compound	symmetry	case	theory	V/N [Å3/atom]	observed
Tl2Pd3(P2O7)2	Imma, no. 74	-	r2SCAN meta-GGA	15.4	-
SrCrAmO4	I4mm, no. 107	-	r2SCAN+U	12.9	-
BeSiSb2	I-42d, no. 122	-	r2SCAN+rVV10	24.3	-
CaRu(PO4)2	C2/m, no. 12	-	r2SCAN meta-GGA	12.2	-
Sr2Sc2O5	C2/m	-	HSE06 hybrid DFT	14.8	-
Sr2InBi2	Cmc21	-	r2SCAN+rVV10	35.4	-
Fe2NiPt8	C2/m	-	r2SCAN meta-GGA	14.5	-
α2-Ti3Ga	-	-	r2SCAN meta-GGA	16.2	volume 16.54 Å³/atom (diffraction)
ordered MnCoNiIn0.5Al0.5	P-4m2, no. 115	-	r2SCAN meta-GGA	12.7	-
ThSnS3	P2_1/m, no. 11	-	GGA-PBEsol	24.1	-
Ti2Co3CuAl2	Pn-3m, no. 224	-	r2SCAN meta-GGA	12.6	-
Cr5CoIr6	Immm	-	r2SCAN meta-GGA	13.4	-
CrMoS4	P-6m2	-	r2SCAN+rVV10	17.7	-
PdPt2NiGe2	P3m1, no. 156	at 4.5 GPa	GGA-PBEsol	14.3	-
Ca2RuIr3Ga4	P-4m2, no. 115	-	r2SCAN meta-GGA	18.2	-
SnHfSi2O7	C2, no. 5	-	GGA-PBEsol	12.7	-
SrCuAgTe2	I-4m2	-	HSE06 hybrid DFT	26.5	-
RbCr2RhO8	C2/m, no. 12	-	r2SCAN meta-GGA	15.5	-
Cs2RhF5	P4/mmm, no. 123	-	r2SCAN meta-GGA	21.9	-
BePb4S5	Immm, no. 71	-	PET-OMAD-S (machine-learned potential)	22.8	-
Ga3PAsSb	P3m1	+1% uniaxial strain along [0001]	PET-MAD-S 1.6 (machine-learned potential)	24.0	-
NaMnGe2Cl8	P-1	-	r2SCAN+U+rVV10	25.1	-
ordered CdS0.2Se0.2Te0.6	Cm, no. 8	+4.5% biaxial strain in the (001) plane	GGA-PBEsol	31.5	-
Zr3AlN	Cmcm	-	DFT-LDA	16.7	-
ScxBi1−xVO4 (x = 0.125)	I4_1/amd, no. 141	random solid solution	r2SCAN meta-GGA	14.0	-
La2Ni3IrSn4	P-4m2, no. 115	-	r2SCAN meta-GGA	20.7	-
NaGe3P3	Pmc2_1, no. 26	-	r2SCAN meta-GGA	22.8	volume 22.51 Å³/atom (93 K, diffraction)
NiCuAl2	R3m	-	GGA-PBEsol	13.0	-
KTlH2F4	I422, no. 97	-	GGA-PBEsol	14.4	-
FeSnRuO6	P4_2nm, no. 102	-	r2SCAN+U	11.1	-
TlFe2Cl6	C2, no. 5	-	r2SCAN+U+rVV10	29.7	-
Fe6CoMn2Ni3	P4mm, no. 99	-	PET-OMat-S (machine-learned potential)	11.2	-